First-principles data

Crystal & Space group & System & Functional & Result & observed \\
\hline
PBr2Cl11 & C2 & - & r2SCAN+D3 & crystal density 2.22 g/cc & - \\
GaAlAs$_{2}$ & P3m1, No. 156 & - & PBEsol & frequency of the lowest Γ-point optical mode (negative values denote imaginary frequencies) 61.42 cm-1; mean phonon thermal conductivity κ$_{ph}$ at a temperature of 300 K 32.34 W m⁻¹ K⁻¹; κ$_{ph}$(300 K) perpendicular to the c axis 35.03 W m⁻¹ K⁻¹; lattice thermal conductivity κ$_{L}$ along c at 300 K 26.96 W m⁻¹ K⁻¹; average lattice thermal conductivity of the isotopically pure crystal at 300 K 32.78 W m⁻¹ K⁻¹ & Al0.5Ga0.5As (alloy, F-43m): thermal conductivity = 11 W/(m K) (alloy) \\
spinel cadmium aluminate & - & - & HSE06 & calculated band gap 4.50 eV & - \\
as-grown Si:Ga (Ga concentration 10^20.55 cm⁻³, growth at 1200 °C) & - & - & VASP (PBEsol with hybrid band edges) & decimal logarithm of the hole number density per cubic centimetre 20.53; solute supersaturation Δμ 0.312 eV & - \\
MgS$_{2}$ & R-3m, No. 166 & shear strain of +3% between the [0001] and [1-100] directions & HSE06@PBE & calculated band gap 2.07 eV & - \\
HfFe$_{2}$Be & I4/mmm, No. 139 & - & r2SCAN & crystal density 9.54 g/cc; formation energy with respect to competing phases 428 meV atom⁻¹; energy of cohesion 4.70 eV per atom; electronic density of states at the Fermi level N(E$_{F}$) 0.39 per eV per atom & - \\
Li$_{2}$NdTe$_{2}$ & P-3m1, No. 164 & - & PBEsol & crystal density 5.36 g/cc; electronic density of states at the Fermi level N(E$_{F}$) 0.29 per eV per atom & - \\
RbN$_{4}$Cl & P-4m2, No. 115 & - & r2SCAN+rVV10 & magnetization M 0.00 μ_B/atom & - \\
NaScTe$_{2}$ & R-3m, No. 166 & temperature: 600, bands: hse06, carriers: electrons, doping: 19 & AMSET without the carriers' screening of phonons (r2SCAN's bands fitted to HSE06's, with spin-orbit coupling) & Seebeck coefficient calculated with AMSET at 600 K and an electron concentration of 10¹⁹ cm⁻³ -446 μV/K & - \\
CuAu-ordered GaAlN$_{2}$ & - & - & HSE06@PBE & calculated band gap 4.17 eV & - \\
W$_{2}$Mo & P-3m1, No. 164 & - & r2SCAN & frequency of the lowest Γ-point optical mode (negative values denote imaginary frequencies) 164.3 cm-1; basal-plane resistivity due to electron-phonon scattering at 300 K 5.260 μΩ-cm; e-ph resistivity at 300 K (I ∥ c) 5.186 μΩ-cm; electron-phonon coupling parameter 0.303; mean free path of electrons at 300 K 16.46 nm & - \\
cobalt pentlandite (Co$_{9}$S$_{8}$) & - & spin-paired calculation & r2SCAN+rVV10 & crystal density 5.76 g/cc; energy of cohesion 4.54 eV per atom; electronic density of states at the Fermi level N(E$_{F}$) 0.313 per eV per atom & Co9S8 (Fm-3m): cohesive energy = 4.23 eV per atom; Co9S8 (cobalt pentlandite, Fm-3m): density = 5.22 g/cm³ (from X-ray cell, natural mineral) \\
WSeTe & P-3m1, No. 164 & ultrathin sheet, layer number N = 1 & PET-OMat-S+D3(BJ) (machine-learned potential) & cleaving energy 0.57 J/m² & - \\
Ba2(BO3)(NO3) & Pmmn & compare: mixture & RPBE against the same mixture & energy above the competing-phase mixture (RPBE) 100 meV atom⁻¹ & - \\
Pb$_{2}$ZnMoO$_{6}$ & R3m, No. 160 & - & HSE06 & calculated band gap 2.90 eV & - \\
YSnSbO6 & P321 & - & HSE06 & cell volume per atom 12.7 A^3/atom & - \\
NaCdP & P6$_{3}$/mmc, No. 194 & - & r2SCAN & crystal density 4.07 g/cc & - \\
LiNbO3-type ZnTiO3 & R3c & - & PBE & crystal density 5.05 g/cc; formation energy with respect to competing phases 57 meV atom⁻¹; energy of cohesion 5.50 eV per atom & ZnTiO3 (R-3): density = 5.12 g/cm³ (298 K) \\
ZnMnF$_{4}$ & I4$_{1}$md, No. 109 & - & r2SCAN & largest atomic magnetic moment 4.20 Bohr magnetons; saturation magnetisation μ_0M_s 0.00 T; magnetic energy difference ΔE = E$_{other}$ − E$_{FM}$ (lowest-energy other order) -15.9 meV per magnetic atom & - \\
osmium dioxide & P4$_{2}$/mnm, No. 136 & - & rev-vdW-DF2 & crystal density 11.45 g/cc; formation energy with respect to competing phases -23 meV atom⁻¹; electronic density of states at the Fermi level N(E$_{F}$) 0.44 per eV per atom & density = 11.37 g/cm³ (tetragonal, 294 K) \\
α-sodium antimony disulfide & - & - & rev-vdW-DF2 & cell volume per atom 23.8 A^3/atom & NaSbS2 (P-1): volume = 23.95 Å³/atom (diffraction) \\
Mn$_{2}$Cr(PO$_{4}$)$_{2}$ & P2$_{1}$/c, No. 14 & - & r2SCAN+U & crystal density 3.65 g/cc; formation energy with respect to competing phases 22 meV atom⁻¹ & - \\
thorium oxyfluoride & Pm, No. 6 & - & r2SCAN & ΔE$_{f}$ -4.29 eV per atom & ThOF2 (phase not stated): formation enthalpy = -1665.2 kJ/mol, or -4.3147 eV/atom (298 K) \\
MoTe$_{2}$:Sb (N_Sb = 10^18.5 cm⁻³, T$_{growth}$ = 800 °C, anion share = 0.3) & - & - & VASP (PBEsol with hybrid band edges) & decimal logarithm of the hole number density per cubic centimetre 17.32; acceptor energy level 0.216 eV; solute supersaturation Δμ -0.287 eV & - \\